Ni4Au2Sn7, (001)-oriented film, roughly 8 angstroms thick, using the ordered phase's crystallographic axes, outermost tin atoms replaced by lead | GGA-PBEsol | density of states within about 0.2 eV of the Fermi level: 0.630 states/eV per atom
ordered PbSe0.75S1.25 in Cm | r²SCAN | volume: 27.7 Å³ per atom
a-Al0.5N0.5, Ni at the Al position (Ni_Al) | HSE (remark: this method missed its lab check in oxides; a learned potential made the glass; only 3 of 6 sites gave a value) | standard deviation over sites of the vertical level above valence band (charge -1 to 0): 0.24 eV
Ta2GaC MAX phase in P63/mmc | r²SCAN | highest mode slope: 3.4 cm-1/GPa | highest mode Gruneisen parameter: 1.05 | least Gruneisen parameter of modes from 50 cm-1: 0.9 | bulk modulus: 209 GPa
Ba5Ca4 in I4/mmm | r²SCAN | field gradient Vzz (Ca): 0.87 ×10²¹ V/m² | field gradient's asymmetry (Ca): 0.71 | quadrupole coupling size (Ca): 0.854 MHz | highest NQR line (Ca): 0.173 MHz
Ca2PdAu in Fm-3m | r²SCAN | colour CIELAB (L*): 85 | colour CIELAB (a*): 3 | colour CIELAB (b*): 14 | colour CIELAB (C*): 14
Hf3Ni4Sb4(101) surface in I-42m, outermost layer Ni, subsurface HfSb and Ni, from the bulk band edges | HSE | surface electron affinity: 3.66 eV
K4NiSb2S8 in P-1 | HSE | calculated band gap: 2.81 eV
Ag4ZrSe4 in I-42m | r2SCAN with spin–orbit coupling | undoped conductivity over relaxation time (900 K): 0.0020 ×10¹⁸ per Ω m s
SrTaNiAs2 in I-4m2 | HISS | calculated band gap: 0.00 eV
tetragonal SiS2 in I-42d, N on S's site, in the growth that favours it most | r2SCAN with HSE06 band edges | formation energy with Fermi level at valence band top (charge +1): 2.70 eV | formation energy with Fermi level at valence band top (charge 0): 2.57 eV | formation energy with Fermi level at valence band top (charge -1): 3.63 eV
AsS2 in P-1 | r2SCAN+rVV10 | highest phonon frequency: 483 cm-1 | mean phonon frequency: 206 cm-1 | Debye temperature of the mean phonon frequency: 395 K | widest phonon gap: 78 cm-1 | zero point energy: 38.3 meV/atom | isochoric specific heat at 298 K: 0.485 J/(g K)
W12Po2Se11S11 in Cm | r2SCAN+D4 | volume: 20.3 Å³ per atom
GaSbSSe3 in P1 | r²SCAN | volume: 29.4 Å³ per atom
TaW7(101) surface in P4/mmm, outermost layer half a plane of W, subsurface TaW and, on the other side, outermost layer half a plane of W, subsurface 2 W and 2 W | r²SCAN | mean surface energy: 3.91 J/m² | mean tensile surface stress averaged over directions: 2.5 N/m
Li3IBr2 in Imm2 | r2SCAN+rVV10 | formation energy: -1.60 eV per atom
Rb4MnSbCl12 in P4/mmm | HSE | sizes of the largest moments within atomic spheres (Mn): 3.73 μB
Al3AsSb2 in I-4m2, +3% uniaxial strain along [001] | r²SCAN | lattice constant a: 4.217 Å | lattice constant c: 18.56 Å | density: 4.018 g/cm³ | mean distance to the nearest neighbour: 2.594 Å | shortest distance from Sb to its first shell of neighbours: 2.661 Å | longest distance from Sb to its first shell of neighbours: 2.661 Å
CaCu2Ge2 in I4/mmm, mobile holes (h⁺) | r2SCAN with spin–orbit coupling (remark: The undoped crystal's own electrons and holes change the coefficient by 10 μV/K or more up to 10²¹ per cm³ at 300 K, up to 10²¹ at 600 K and up to 10²¹ at 900 K, and the second set's often at heavier doping and lower temperature too. Those values hang on the overlap, and on giving electrons and holes the same relaxation time. r2SCAN can close a real gap) | highest power factor over relaxation time (300 K): 0.28 ×10¹⁰ W/(m K² s) | highest power factor over relaxation time (600 K): 0.95 ×10¹⁰ W/(m K² s) | highest power factor over relaxation time (900 K): 1.9 ×10¹⁰ W/(m K² s)
NiFe(PO4)2 in P21/m | HSE | calculated least direct gap: 1.47 eV
LaAs2 in P21/m | HSEsol | calculated band gap: 0.00 eV
2H-copper indium oxide in P6_3/mmc | r²SCAN | bulk modulus: 140 GPa
YPd2In in Fm-3m | r²SCAN | states at the Fermi level: 0.48 per eV per atom
Co5PdPt2 in I4/mmm | r2SCAN with spin–orbit coupling | spin magnetisation: 1.28 T
zinc-blende SnC in F-43m | MS2 (remark: doubtful: it includes the strain energy of another functional's geometry) | energy of mixing from C and Sn in the Fd-3m structure: 740.8 meV/atom
LaSn3S6(001) surface in P2_1/m, outermost layer Sn, subsurface S | r2SCAN+rVV10 | work function: 5.13 eV
Ca2AuAg in P4/mmm | MACE-MPA-0 (machine-learned potential) | shear modulus (Hill average): 19.47 GPa | Young's modulus (Hill average): 49.82 GPa | elastic constant C11: 63.93 GPa | elastic constant C12: 22.32 GPa | elastic constant C13: 26.24 GPa | elastic constant C33: 60.91 GPa
manganese (Mn) in P6/mmm | r²SCAN | density of states within about 0.4 eV of the Fermi level: 1.113 states/eV per atom
AuSn2In in I-4m2 | GGA-PBEsol | density of states within about 0.2 eV of the Fermi level: 0.398 states/eV per atom | mean Fermi velocity: 10.68 10⁵ m/s | Drude plasma energy (mean over directions): 8.097 eV | Drude plasma energy (in the basal plane): 7.648 eV | Drude plasma energy (along c): 8.929 eV | resistivity times mean free path, ρλ (mean over directions): 9.488 10⁻¹⁶ Ω m²
NaLiFe2Cl8 in I-4m2 | r2SCAN+U+rVV10 | formation energy: -1.33 eV per atom
V5Mo3 in P4/mmm | r²SCAN | elastic constant (C11): 357 GPa | elastic constant (C12): 142 GPa | elastic constant (C13): 160 GPa | elastic constant (C33): 356 GPa | elastic constant (C44): 9.9 GPa | elastic constant (C66): 14.9 GPa
LaIr3 in R-3m | vdW-DF-cx | lattice constant a: 5.355 Å | lattice constant c: 26.419 Å; vs lab value: a = 5.32, c = 26.34 Å (rhombohedral PuNi3 type, hexagonal setting, diffraction)